DFT results

- Li$_{4}$CrGeO$_{6}$ [C2]: r2SCAN+U hole mass (along [101]) 2.4 m_e, hole mass (along b) 3.5 m_e, hole mass (along [10−1]) 5.6 m_e
- ZrAl$_{8}$C$_{7}$ [R$\bar{3}$m], temperature: 600 K: DFT (r2SCAN) frequency below which heat is carried (50%) 162 cm-1, frequency below which heat is carried (90%) 416 cm-1
- ordered Hf$_{0.5}$Ti$_{0.5}$N [R3m], neutral N monovacancy (VN) (next to 3 Hf and 1 Ti), 28-atom supercell, elemental reference states: DFT (r2SCAN) (remark: doubtful) formation energy 3.89 eV
- Ti2N2S [Cmc21]: DFT (r2SCAN) static dielectric constant 14.0
- AuFeO$_{2}$ [R$\bar{3}$m]: PBEsol+DMFT largest lasting moment of a d shell in the paramagnet 4.745 μB, largest instantaneous moment of a d shell 4.770 μB
- In$_{2}$AlSbAs$_{2}$ [P3m1]: DFT (r2SCAN) volume 28.6 Å³/atom
- RuMo$_{2}$Se$_{4}$ [P$\bar{1}$], Ru monovacancy (VRu): r2SCAN with HSE06 band edges (remark: further charges may be stable) unpaired electrons (charge 0) 0.00, unpaired electrons (charge -1) 1, unpaired electrons (charge -2) 0.00
- MoSi2 on Ge(001): DFT (r2SCAN) interface energy 2.01 J/m²
- I41/a BaWO4(001) on F-43m InP(110), fit 2: r2SCAN+rVV10 with HSE06 band edges valence offset (film less substrate) -3.12 eV, conduction offset (film less substrate) 1.71 eV
- Fr$_{2}$TaBr$_{6}$ [Fm$\bar{3}$m]: r2SCAN+rVV10 sizes of spin moments (with spin-orbit coupling, Ta) 0.60 μB, net spin moment (with spin-orbit coupling) 0.97 μB per formula unit
- NbPdAl [I4mm]: DFT (r2SCAN) resistivity times mean free path along worst axis 28.2 ×10⁻¹⁶ Ω m²
- NaLi$_{2}$LaP$_{2}$ [P$\bar{3}$m1], temperature: 300 K: DFT (r2SCAN) lattice thermal conductivity (a) 3.4 W/(m K), lattice thermal conductivity (b) 3.4 W/(m K), lattice thermal conductivity (c) 1.8 W/(m K)
- Ba$_{2}$MgZrS$_{5}$ [Cmc2$_{1}$]: r2SCAN+rVV10 shifted to the HSE06 gap theoretical onset above band gap 0.46 eV, onset of direct absorption at 10 per μm 3.28 eV, direct absorption at 589 nm 0.022 per μm, efficiency of an ideal solar cell 0.5 μm thick by direct absorption 11.8 %
- CsRb$_{2}$AsF$_{6}$ [R3]: DFT (r2SCAN) lowest optical phonon at the zone centre (negative if imaginary) 59.71 cm⁻¹
- Hf$_{2}$ZnC [R$\bar{3}$m]: DFT (r2SCAN) electrons per atom (filled shells, Hf 5d) 3.1, band centre from the Fermi level (filled shells, Hf 5d) -2.69 eV, electrons per atom (filled shells, Zn 3d) 9.9, band centre from the Fermi level (filled shells, Zn 3d) -7.23 eV, electrons per atom (filled shells, C 2p) 3.3, band centre from the Fermi level (filled shells, C 2p) -3.55 eV
- Mg$_{8}$Ag$_{2}$Sn [C2/m]: DFT (r2SCAN) mean Bader basin volume (Mg) 10.6 Å³, mean Bader basin volume (Ag) 51.3 Å³, mean Bader basin volume (Sn) 54.1 Å³
- Cd3HgS4 [Pm-3m]: DFT (r2SCAN) density of states within about 0.2 eV of the Fermi level 0.111 states/eV per atom
- La$_{2}$RuIrP$_{2}$O$_{2}$ [P$\bar{4}$m2], neutral antisite Ru on the Ir sublattice (RuIr), periodic cell with 32 atoms: optB88-vdW density of states within about 0.4 eV of the Fermi level 0.153 states/eV per atom
- PbO$_{2}$ [I4/m], uniaxial strain ε = -3% along [110]: DFT (r2SCAN) volume 17.4 Å³/atom [measured: unstrained PbO2 (P42/mnm): volume = 13.88 Å³/atom (diffraction)]
- CdSrRbCl5 [No. 15]: r2SCAN+rVV10 hole mass (at 8° from the normal to the ab plane) 4.0 m_e, hole mass (along b) 12 m_e, hole mass (at 8° from a) 15 m_e
- Zn8S5Te3 [Cm]: hybrid DFT (HSE06) theoretical widest gap near the Fermi level 1.774 eV, theoretical gap between filled and empty levels 1.774 eV
- Ru2DyBa3O9 [No. 194], (10-11)-oriented surface: DFT (r2SCAN) adsorption energy of H2O on a metal or metalloid ion -1.56 eV, adsorption energy of NH3 on a metal or metalloid ion -1.38 eV, adsorption energy of H2O on a metal or metalloid ion less that of NH3 -0.18 eV
- YZnGe [P63/mmc]: DFT (r2SCAN) shear modulus 63.5 GPa, Young's modulus 153 GPa, Poisson ratio 0.21, density 6.22 g/cm³, hydrostatic bulk modulus 84.4 GPa, universal anisotropy index 0.16
- Zn3Y6Al2In [Immm]: PET-OMat-S (machine-learned potential) shear modulus (Hill average) 34.77 GPa, Young's modulus (Hill average) 87.39 GPa, Poisson's ratio (Hill average) 0.257, longitudinal speed of sound in a polycrystal 4.506 km/s, transverse speed of sound in a polycrystal 2.578 km/s, elastic Debye temperature 296.6 K
- LaMnInTe$_{3}$ [Pnma]: hybrid DFT (HSE06) theoretical band gap 1.66 eV
- FeCu$_{3}$F$_{7}$ [Cmmm]: DFT (r2SCAN) formation energy -1.82 eV/atom
- NaAlTe2 [C2]: DFT (r2SCAN) lowest optical phonon at the zone centre (negative if imaginary) 38.19 cm⁻¹, mean electronic relative permittivity 3.297, long-wavelength refractive index (mean over directions) 1.816
- AgGa$_{x}$Al$_{1-x}$O$_{2}$ (x = 0.367) [R$\bar{3}$m], disordered solid solution: DFT (r2SCAN) mixing energy 4.5 meV/atom, interaction parameter 0.078 eV per shared site, density 6.67 g/cm³, volume above Vegard's law 0.0 %
- MnPtSb [F$\bar{4}$3m]: DFT (r2SCAN) highest mode slope 3.3 cm-1/GPa, highest mode Gruneisen parameter 2.21, least Gruneisen parameter of modes from 50 cm-1 2.1, bulk modulus 118 GPa
- Sr$_{4}$Sn$_{2}$Bi$_{5}$ [P2/m]: r2SCAN+rVV10 field gradient Vzz (Sn) -15.3 ×10²¹ V/m², field gradient's asymmetry (Sn) 0.57
- CuMoO$_{4}$ [P$\bar{1}$]: hybrid DFT (HSE06) theoretical band gap 3.67 eV
- MgZrP [P4/nmm]: DFT (r2SCAN) colour CIELAB (L*) 69, colour CIELAB (a*) 1, colour CIELAB (b*) -4, colour CIELAB (C*) 4